{"compound": "YNi6Si4", "space_group": "P-6m2", "method": "r2SCAN meta-GGA", "plasma energy (a) [eV]": 3.1, "plasma energy (c) [eV]": 4.2}
{"compound": "BaPdSn3", "space_group": "I4mm", "method": "r2SCAN meta-GGA", "plasma energy (a) [eV]": 5.0, "plasma energy (c) [eV]": 3.8}
{"compound": "ScCu4Si2", "space_group": "P42/mnm", "method": "r2SCAN meta-GGA", "plasma energy (a) [eV]": 3.3, "plasma energy (c) [eV]": 4.8}
{"compound": "Ti2NbSi2", "space_group": "P4/mbm", "method": "r2SCAN meta-GGA", "plasma energy [eV]": 3.5, "root mean square Fermi speed [×10⁶ m/s]": 0.40, "states of both spins at Fermi level [per eV per atom]": 0.46, "electron phonon coupling lambda": 0.24, "transport electron phonon coupling": 0.24, "phonon energy below which half of the transport coupling lies [meV]": 27}
{"compound": "B2 LaMg", "space_group": "Pm-3m", "method": "r2SCAN meta-GGA", "plasma energy [eV]": 3.6, "root mean square Fermi speed [×10⁶ m/s]": 0.37, "states of both spins at Fermi level [per eV per atom]": 1.14, "electron phonon coupling lambda": 0.62, "transport electron phonon coupling": 0.68, "phonon energy below which half of the transport coupling lies [meV]": 8.4}
{"compound": "Hf2Ge", "space_group": "I4/mcm", "method": "r2SCAN meta-GGA", "plasma energy (a) [eV]": 2.9, "plasma energy (c) [eV]": 5.2}
{"compound": "HgSb2", "space_group": "P-3m1", "method": "r2SCAN meta-GGA", "plasma energy [eV]": 5.1, "root mean square Fermi speed [×10⁶ m/s]": 1.00, "coupling weighted logarithmic mean phonon energy [meV]": 6.2, "coupling weighted root mean square phonon energy [meV]": 8.5, "lambda times mean square phonon energy [meV²]": 57, "phonon energy below which half of lambda lies [meV]": 5.6}
{"compound": "HfNi2Si2", "space_group": "I4/mmm", "method": "r2SCAN meta-GGA", "plasma energy [eV]": 5.5, "root mean square Fermi speed [×10⁶ m/s]": 0.58, "coupling weighted logarithmic mean phonon energy [meV]": 19, "coupling weighted root mean square phonon energy [meV]": 26, "lambda times mean square phonon energy [meV²]": 200, "phonon energy below which half of lambda lies [meV]": 17}
{"compound": "Pt5SnP", "space_group": "P4/mmm", "method": "PBEsol + SOC", "plasma energy [eV]": 3.8, "root mean square Fermi speed [×10⁶ m/s]": 0.50, "states of both spins at Fermi level [per eV per atom]": 0.35, "electron phonon coupling lambda": 0.44, "transport electron phonon coupling": 0.47, "phonon energy below which half of the transport coupling lies [meV]": 8.6}
{"compound": "CrSi2-type TaGe2", "method": "r2SCAN meta-GGA", "plasma energy [eV]": 3.9, "root mean square Fermi speed [×10⁶ m/s]": 0.47, "coupling weighted logarithmic mean phonon energy [meV]": 16, "coupling weighted root mean square phonon energy [meV]": 18, "lambda times mean square phonon energy [meV²]": 200, "phonon energy below which half of lambda lies [meV]": 15}
{"compound": "SrNiSn3", "space_group": "I4mm", "method": "PBEsol + SOC", "plasma energy [eV]": 4.1, "root mean square Fermi speed [×10⁶ m/s]": 0.65, "coupling weighted logarithmic mean phonon energy [meV]": 11, "coupling weighted root mean square phonon energy [meV]": 14, "lambda times mean square phonon energy [meV²]": 58, "phonon energy below which half of lambda lies [meV]": 11}
{"compound": "C54 TiSi2", "space_group": "Fddd", "method": "r2SCAN meta-GGA", "plasma energy [eV]": 5.3, "root mean square Fermi speed [×10⁶ m/s]": 0.65, "states of both spins at Fermi level [per eV per atom]": 0.36, "electron phonon coupling lambda": 0.30, "transport electron phonon coupling": 0.31, "phonon energy below which half of the transport coupling lies [meV]": 32, "experiment": "plasma energy = 4.2 eV (optical)"}
{"compound": "Tb2Pd2In", "space_group": "P4/mbm", "method": "r2SCAN meta-GGA", "plasma energy [eV]": 3.8, "root mean square Fermi speed [×10⁶ m/s]": 0.49, "states of both spins at Fermi level [per eV per atom]": 0.49, "electron phonon coupling lambda": 0.40, "transport electron phonon coupling": 0.43, "phonon energy below which half of the transport coupling lies [meV]": 9.8}
{"compound": "BaAu5", "space_group": "P6/mmm", "method": "r2SCAN meta-GGA", "plasma energy [eV]": 5.6, "root mean square Fermi speed [×10⁶ m/s]": 0.73, "coupling weighted logarithmic mean phonon energy [meV]": 6.1, "coupling weighted root mean square phonon energy [meV]": 7.5, "lambda times mean square phonon energy [meV²]": 40, "phonon energy below which half of lambda lies [meV]": 5.7}
{"compound": "Mg3TiNi2", "space_group": "Fd-3m", "method": "r2SCAN meta-GGA", "plasma energy [eV]": 2.7, "root mean square Fermi speed [×10⁶ m/s]": 0.32, "states of both spins at Fermi level [per eV per atom]": 0.44, "electron phonon coupling lambda": 0.19, "transport electron phonon coupling": 0.19, "phonon energy below which half of the transport coupling lies [meV]": 24}
{"compound": "Sc2Ga2Te", "space_group": "R-3m", "method": "r2SCAN meta-GGA", "plasma energy [eV]": 2.4, "root mean square Fermi speed [×10⁶ m/s]": 0.54, "states of both spins at Fermi level [per eV per atom]": 0.16, "electron phonon coupling lambda": 0.11, "transport electron phonon coupling": 0.12, "phonon energy below which half of the transport coupling lies [meV]": 23}
{"compound": "MgRhIr2", "space_group": "Imm2", "method": "r2SCAN meta-GGA", "plasma energy [eV]": 5.6, "root mean square Fermi speed [×10⁶ m/s]": 0.60, "states of both spins at Fermi level [per eV per atom]": 0.48, "electron phonon coupling lambda": 0.27, "transport electron phonon coupling": 0.34, "phonon energy below which half of the transport coupling lies [meV]": 17}
{"compound": "Heusler TmCu2In", "method": "r2SCAN meta-GGA", "plasma energy [eV]": 5.2, "root mean square Fermi speed [×10⁶ m/s]": 0.72, "coupling weighted logarithmic mean phonon energy [meV]": 11, "coupling weighted root mean square phonon energy [meV]": 13, "lambda times mean square phonon energy [meV²]": 58, "phonon energy below which half of lambda lies [meV]": 11}
{"compound": "LaCuSb2", "space_group": "P4/nmm", "method": "PBEsol + SOC", "plasma energy [eV]": 4.5, "root mean square Fermi speed [×10⁶ m/s]": 0.77, "coupling weighted logarithmic mean phonon energy [meV]": 9.6, "coupling weighted root mean square phonon energy [meV]": 12, "lambda times mean square phonon energy [meV²]": 54, "phonon energy below which half of lambda lies [meV]": 12}
{"compound": "CaMgPd", "space_group": "Pnma", "method": "r2SCAN meta-GGA", "plasma energy [eV]": 4.6, "root mean square Fermi speed [×10⁶ m/s]": 0.67, "coupling weighted logarithmic mean phonon energy [meV]": 14, "coupling weighted root mean square phonon energy [meV]": 19, "lambda times mean square phonon energy [meV²]": 64, "phonon energy below which half of lambda lies [meV]": 15}
{"compound": "IrTe2", "space_group": "C2/m", "method": "PBEsol + SOC", "plasma energy [eV]": 2.1, "root mean square Fermi speed [×10⁶ m/s]": 0.47, "states of both spins at Fermi level [per eV per atom]": 0.17, "electron phonon coupling lambda": 0.11, "transport electron phonon coupling": 0.11, "phonon energy below which half of the transport coupling lies [meV]": 14, "experiment": "IrTe2 (P-3m1): plasma energy = 4.84 eV (single crystal, in the basal plane, 300 K, reflectance)"}
{"compound": "MgIn", "space_group": "P4/mmm", "method": "r2SCAN meta-GGA", "plasma energy [eV]": 9.6, "root mean square Fermi speed [×10⁶ m/s]": 1.49, "states of both spins at Fermi level [per eV per atom]": 0.36, "electron phonon coupling lambda": 0.49, "transport electron phonon coupling": 0.43, "phonon energy below which half of the transport coupling lies [meV]": 9.7}